## chalcopyrite MgSiP2 (I-42d), -2.25% uniaxial strain along [001]
DFT-PBEsol results
volume per atom: 20.6 A^3/atom
experiment: unstrained MgSiP2 (I-42d): volume 20.65 Å³/atom (diffraction)

## AgMgFeF₆ (P3̄1c)
DFT-HSE06 results
volume per atom: 14.2 A^3/atom

## antipolar orthorhombic ZrO₂
MACE-MPA-0 (machine-learned potential) results
volume per atom: 11.7 A^3/atom
experiment: ZrO2 (P21/c): volume 11.72 Å³/atom (diffraction)

## ScLa₂Ga₃ (P4/mmm)
PET-OMat-S (machine-learned potential) results
volume per atom: 24.1 A^3/atom

## Mg₃Sn₅ (Cmmm)
DFT-r2SCAN results
volume per atom: 24.6 A^3/atom

## LiBS₂ (I4̄2d)
PET-OMat-S+D3(BJ) (machine-learned potential) results
volume per atom: 14.2 A^3/atom

## MnGe₂ (I4/mcm)
DFT-PBEsol results
volume per atom: 14.1 A^3/atom

## YNi2Cu4 (I4/mmm)
DFT-r2SCAN results
volume per atom: 13.3 A^3/atom

## Ca₃La₂Mg₄ (P3̄m1)
DFT-r2SCAN results
volume per atom: 32.8 A^3/atom

## K₅AgI₄ (I4/mmm)
r²SCAN+rVV10 results
volume per atom: 42.5 A^3/atom

## SnClF3 (Cmcm), at 4 GPa
MACE-MPA-0+D3(BJ) (machine-learned potential) results
volume per atom: 17.0 A^3/atom

## 12R-PbI₂
r²SCAN+rVV10 results
volume per atom: 42.5 A^3/atom
experiment: volume 41.84 Å³/atom (diffraction)